Calculations on TiNa2O3 in No. 15 with r2SCAN yield a D_calc of 3.60 g/cm3, an E_hull (compound itself excluded from the hull) of 6 meV atom⁻¹ and an E_coh of 5.22 eV atom⁻¹. Measurements on TiNa2O3 (phase not stated) find a density of 3.19 g/cm³.
With HSE06 with spin-orbit coupling, we obtain for InBiSe3 in No. 160 a VBM Rashba splitting coefficient calculated with HSE06 of 1.29 eV Å, a HSE06-calculated overall uniaxial share of spin polarisation at the conduction band edge of 50 %, a difference between the minimum direct gap and the fundamental gap (HSE06+SOC) of 0.04 eV, an overall weight of one spin axis in the VB-edge spin texture with the HSE06 hybrid functional of 50 % and a valley splitting Δv of the valence band edge at the HSE06 level of 0.000 meV.
With rev-vdW-DF2, we obtain for ErLiS2 in No. 164 a D_calc of 4.97 g/cm3 and an E_hull (compound itself excluded from the hull) of 51 meV atom⁻¹.
Calculations on a two-dimensional crystal of orthorhombic GeS in No. 62 (2 ML) with HSE06@PBE yield a calculated minimum vertical band gap of 2.144 eV. In experiments on bulk GeS (Pnma), the smallest direct gap is 1.6 eV (single crystal, room-temperature absorption).
Calculations on chalcopyrite GaCuTe2 with r2SCAN+rVV10 yield a cell volume per atom of 27 Å³/atom.
Calculations on OsCrSr2O6 in No. 148 with r2SCAN+U yield a cell volume per atom of 12 Å³/atom.
With r2SCAN, we obtain for WCdN2 in No. 194 a magnetic moment per atom of 0.0 Bohr magnetons per atom.
Calculations on ZnGeN2 in No. 166 ((0001) in-plane biaxial strain of +2.4%) with PBEsol yield an average electron effective mass of 0.62 mₑ.